| composition | volume of the conventional unit cell [Å³], measured |
|---|---|
| Ti3Al2NiN (Fd-3m, Z = 16, diffraction) | 1469 |
| NaZr2(PO4)3 (R-3c, hexagonal axes, Z = 6) | 1526 |
| Sr2Co2O5 (Ima2, 36 atoms per cell, diffraction) | 481.1 |
| Bi8Te9 (R-3m, hexagonal axes, 51 atoms per cell, diffraction) | 1735 |
| AgH8C4N4 (P212121, Z = 4, 173 K, diffraction) | 712.8 |
| CsMnF3 (3C perovskite, Pm-3m, 5 atoms per cell, X-ray diffraction) | 81.07 |
| LiNbO3 (R3c, hexagonal axes, 30 atoms per cell, stoichiometric composition) | 318.2 |
| C7H2F3N2 (P-1, 28 atoms per cell, 100 K, diffraction) | 309.3 |
| Cs3Er2I9 (P63/mmc, Z = 2, diffraction) | 1294 |
| NiFe2O4 (spinel, Fd-3m, 56 atoms per cell, synthetic) | 579.9 |
| Li3Tl (Fm-3m, 16 atoms per cell, diffraction) | 296.9 |
| CaCoSi2O6 (C2/c, 40 atoms per cell, diffraction) | 443.5 |
| LiH2C2O3 (P21/c, Z = 4, 120 K, diffraction) | 290.2 |
| LaRh2As2 (CaBe2Ge2-type tetragonal, P4/nmm, 10 atoms per cell, 300 K, x-ray diffraction) | 183.9 |
| BaSc2O4 (C2/c, Z = 12, diffraction) | 1181 |
| ErIO (P4/nmm, 6 atoms per cell) | 139.6 |
| BH2C2NClF3 (P-1, Z = 4, 173 K, diffraction) | 519.2 |
| NdAuPb (CaIn2 type, P63/mmc, 6 atoms per cell, X-ray powder diffraction) | 149.9 |
| SmMgTl (P-62m, 9 atoms per cell, diffraction) | 233.2 |
| KPrS2O8 (P-1, 24 atoms per cell, diffraction) | 316 |
| C6H12O5N2 (C2/c, Z = 4, 294 K, diffraction) | 888.1 |
| LaOs4As12 (Im-3, Z = 2) | 623.6 |
| Nb2CrSe4 (C2/m, Z = 2, diffraction) | 268.4 |
| PbO (litharge, P4/nmm, 4 atoms per cell) | 79.31 |